Computed values

Co2 La2 O5 in Pmc2₁, orthorhombic was studied in r²SCAN, where its ΔH_f equals -2.5 eV/atom. Br3 O1 Y1 in Cmc2₁, orthorhombic was studied in r²SCAN+rVV10 with independent particles and HSE06's gap, where absorption reaches 1 per μm (remark: 0.81 eV above the gap), where its threshold energy hν for an absorption coefficient of 1 per micron equals 3.12 eV. Cr1 P1 Re1 W1 in I-42m, tetragonal was studied in r²SCAN, where its ΔH_f equals -0.2 eV/atom. Within MS2, C3 Nb1 Ta1 W1 in I4mm, tetragonal (remark: doubtful: it includes the strain energy of another functional's geometry) is found to have a ΔH_f of -0.3 eV/atom. Mo1 W3 in Fm-3m, cubic was studied in PET-OMAD-S (machine-learned potential), where its polycrystalline transverse sound velocity equals 2.560 km/s and its θ_D from elastic constants equals 341.7 K. Within LDA, double perovskite Ba2CdWO6 in Fm-3m is found to have a theoretical E_gap of 3.0 eV. Within r²SCAN, Cs1 O3 Os1 in P6₃/mmc, hexagonal is found to have a calculated density of 6.68 g cm⁻³, an E_hull (compound itself excluded from the hull) of 13 meV per atom and an atomization energy per atom of 4.89 eV/atom. aluminium iodide (AlI₃) in R-3, rhombohedral was studied in r²SCAN, where its conduction-band effective mass equals 0.81 m_e. rock-salt YSb in Fm-3m was studied in derived from r²SCAN and from the RPA on formation and cohesion (on PBE's orbitals), where its formation-energy correction from the random phase approximation equals 0.05 eV/atom. B1 P1 Rh2 Sr1 in P4/nmm, tetragonal was studied in r²SCAN, where its ΔH_f equals -0.8 eV/atom. Experiment gives NbOCl3 (P-421m) a volume of 23.43 Å³/atom (diffraction). Within r²SCAN, NbOCl3 in Pna21 is found to have a volume per atom of 25 A^3/atom. Within r²SCAN, Hf1 N4 Ta1 Zr2 in P-6m2, hexagonal (remark: without LO-TO splitting) is found to have an ω_max(Γ) of 654 1/cm. a (110)-oriented cubic aluminum nitride surface in F-43m, cubic (t_film = 10.8 Å) was studied in revPBE (remark: doubtful: it includes the strain energy of another functional's geometry), where its γ_surf equals 2.1 J/m2. Experimentally, NiSi (Pmmn) has a bulk modulus of 162 GPa (powder, 300 K, diamond anvil cell XRD to 44 GPa). Within r²SCAN, nickel monosilicide (NiSi) in Pmmn, orthorhombic is found to have a compression modulus of 185 GPa. Within GGA-PBEsol, NiAlSi in F-43m is found to have a lowest principal resistivity ρ_min at 300 K (phonon scattering only) of 6.53 μΩ cm, a resistivity anisotropy ρ_max/ρ_min of 1.00 and a resistivity of a square wire of width 8 nm at 300 K of 14.8 μΩ cm. Fe1 Mn2 Te3 in Pmmn, orthorhombic was studied in r²SCAN+rVV10, where its magnetic moment equals 0.0 μ_B/atom. Na2PbI4 in I4/mmm was studied in r²SCAN, where its calculated density equals 4.64 g cm⁻³, its E_hull (compound itself excluded from the hull) equals 22 meV per atom and its atomization energy per atom equals 2.58 eV/atom. GaP:Zn (N_Zn = 10^19.7 cm⁻³, T_growth = 1000 °C, anion share = 0.6) was studied in r²SCAN, where its log10 of the p-type carrier density in 1/cm³ equals 19.70, its log10 of the compensating charge concentration in cm⁻³ equals 15.08 and its supersaturation (μ − μ_sat) equals -0.374 eV. SrCu2As2 in I4/mmm was studied in r²SCAN, from the optical spectrum, where its Drude plasma energy ħω_p equals 6.90 eV. Within HSE06@PBE, Ca1 Ga1 H1 Si1 in P3m1, trigonal is found to have a theoretical E_gap of 0.7 eV. Within revPBE, gallium (Ga) in Cmce, orthorhombic (P = 5 GPa) (remark: doubtful) is found to have a Fermi velocity averaged over the Fermi surface of 8.365 10⁵ m/s. The point defect Sb_{S} (site 2 of 2) in In2 S1 Se1 in Pm, monoclinic (1 of 8 replaced) was studied in r²SCAN+D3(BJ), where its substitution energy E_sub equals 2.2 eV. Cs4KBr5 in P4/mmm was studied in the RPA on the volume (on PBEsol's orbitals), where its RPA equilibrium volume equals 37.36 A^3/atom. Within GGA-PBEsol, Ga3NP2 in I-4m2 (-0.75% biaxial strain in the (001) plane) is found to have a lowest optical phonon frequency at Γ (imaginary shown as negative) of 87.98 1/cm, a direction-averaged lattice contribution to the thermal conductivity at 300 K of 34.13 W/m·K, a basal-plane (⊥ c) lattice thermal conductivity at T = 300 K of 37.06 W/m·K and an average lattice thermal conductivity of the isotopically pure crystal at 300 K of 35.32 W/m·K.